DFT results

## K3CaIr2O9 (space group P63/mmc)
r2SCAN results
ρλ figure of merit along the worst transport axis: 455 ×10⁻¹⁶ Ω m²

## Ba$_{6}$PdPt (space group P$\bar{3}$1c)
r2SCAN results
remark: metallic, and in good metals electrons carry most of the heat
Pugh's ductility index (B/G): 1.79
longitudinal speed of sound: 2.29 km s⁻¹
shear sound velocity: 1.29 km s⁻¹
average speed of sound: 1.44 km s⁻¹
Debye temperature (Θ$_{D}$): 116 K
κ$_{L}$,min: 0.20 W m⁻¹ K⁻¹

## Ba$_{7}$BiTi$_{20}$O$_{36}$ (space group P1)
r2SCAN+U results
remark: the magnetic order is undecided
magnetization M: 0.02 Bohr magnetons per atom

## YRh$_{4}$O$_{8}$ (space group R$\bar{3}$m)
r2SCAN results
average Bader volume per Y atom: 12.9 Å3
average Bader volume per Rh atom: 12.0 Å3
average Bader volume per O atom: 13.0 Å3

## interface of ZnCdSe (Zn fraction 0.1875) with Zn$_{0.3125}$Cd$_{0.1875}$Mg$_{0.5}$S$_{0.4375}$Se$_{0.5625}$, strained to InP (001)
HSE06 with spin–orbit coupling results
CBM of Zn$_{0.3125}$Cd$_{0.1875}$Mg$_{0.5}$S$_{0.4375}$Se$_{0.5625}$ relative to Zn$_{0.1875}$Cd$_{0.8125}$Se: 0.808 eV
VBM of Zn$_{0.1875}$Cd$_{0.8125}$Se relative to Zn$_{0.3125}$Cd$_{0.1875}$Mg$_{0.5}$S$_{0.4375}$Se$_{0.5625}$: 0.542 eV
calculated E$_{g}$(Zn$_{0.1875}$Cd$_{0.8125}$Se): 1.46 eV
calculated E$_{g}$(Zn$_{0.3125}$Cd$_{0.1875}$Mg$_{0.5}$S$_{0.4375}$Se$_{0.5625}$): 2.81 eV

## ordered MgTe$_{0.25}$Se$_{0.5}$S$_{0.25}$ (space group P$\bar{4}$m2), Se$_{S}$, Δμ at the growth limit of lowest defect ΔH$_{f}$
r2SCAN+rVV10 with HSE06 band edges results
remark: Its formation energy is below zero at every Fermi level, so either the crystal takes up this defect in bulk, or a competing phase that would limit it isn't listed
defect formation energy at the valence band maximum (q = 0): -0.16 eV

## Gd6OsO12 (space group R-3)
r2SCAN results
mean phonon frequency: 307 cm^-1
first-moment Debye temperature: 588 K
largest gap in the phonon spectrum: 17 cm^-1
ZPE: 57.0 meV/atom
mass-specific isochoric heat capacity at 298 K: 0.290 J/g·K

## NaBa3Ir2O9 (space group P63/mmc)
r2SCAN shifted to the HSE06 gap results
calculated E$_{onset}$ − E$_{g}$: 0.09 eV
energy at which direct absorption first reaches 10 per micrometre: 1.33 eV
direct optical absorption coefficient α at λ = 589 nm: 18 per μm
theoretical maximum power conversion efficiency of a 0.5 μm thick solar cell from direct absorption: 29.5 %

## CO2 (space group R-3c), at 1 GPa
HSE06+D3 results
volume: 13.7 Å3/atom
experiment: CO2 (Pa-3) at ambient pressure: volume 14.82 Å³/atom (150 K, diffraction)

## α-Ga$_{2}$O$_{3}$ (space group R$\bar{3}$c), (0001) surface plane, d$_{slab}$ = 6.7 Å
rSCAN results
E$_{vac}$ − E$_{CBM}$: 3.67 eV
experiment: Ga2O3 (β): surface electron affinity 4 eV (bulk)

## MgZnO2 (space group P3m1)
HSE06 results
calculated direct band gap: 3.54 eV
experiment: MgZnO2 (alloy, P63mc): band gap 4.5 eV (film)

## PtSe (space group P4$_{2}$/mmc)
r2SCAN with spin–orbit coupling results
remark: The undoped crystal's own electrons and holes change the coefficient by 10 μV/K or more up to 10¹⁸ per cm³ at 300 K, up to 10¹⁹ at 600 K and up to 10²⁰ at 900 K, and the second set's often at heavier doping and lower temperature too. Those values hang on the gap, and on giving electrons and holes the same relaxation time. r2SCAN usually makes a gap too narrow. HSE06 gives these bands a gap of 1.07 eV
300 K conductivity-to-relaxation-time ratio (undoped): 0.014 ×10¹⁸ per Ω m s
600 K conductivity-to-relaxation-time ratio (undoped): 0.63 ×10¹⁸ per Ω m s
900 K conductivity-to-relaxation-time ratio (undoped): 2.8 ×10¹⁸ per Ω m s

## HgSb$_{2}$ (space group P$\bar{3}$m1), Bi$_{Sb}$, doped with 5.56% bismuth
optB88-vdW results
N(E) within ~0.4 eV of E$_{F}$: 0.332 states/eV per atom

## Fe$_{2}$Ni$_{3}$Rh$_{3}$ (space group Pmmm)
r2SCAN results
volume: 12.3 Å3/atom

## AgSb$_{2}$O$_{6}$ (space group C2/m)
r2SCAN results
remark: has imaginary modes
largest imaginary phonon frequency: -70 cm^-1

## ilmenite-type TiSnO$_{3}$
r2SCAN+rVV10 results
number of electrons in occupied 2p states per O atom: 4.9
O 2p-band center vs. VBM (occupied states): -4.37 eV